At the r²SCAN+rVV10 level, C6H7BrN2O2 in Fdd2 shows an electrons per atom (filled shells, N 2p) of 2.8, a band centre from the valence band top (filled shells, N 2p) of -7.97 eV, an electrons per atom (filled shells, Br 4p) of 5.7 and a band centre from the valence band top (filled shells, Br 4p) of -0.36 eV.
In the lab, FeGe2 (I4/mcm) shows an ordered moment of 1.2 μB (for Fe). According to r²SCAN-L, iron digermanide (FeGe2) in I4/mcm has a density of states within about 0.2 eV of the Fermi level of 0.426 states/eV per atom, a spin polarisation near the Fermi level of 0.56 % and a largest spin moment on one atom of 1.514 μB.
At the r²SCAN+U level, Cs3SrCu4(SO4)8 in P1 (remark: the magnetic order is undecided) shows a net magnetic moment of 0.1 μB/atom.
According to DFT (r2SCAN), GaZr6C4 in Cmcm has a resistivity times mean free path along worst axis of 52.4 ×10⁻¹⁶ Ω m² and a spin polarisation of current of 17 %.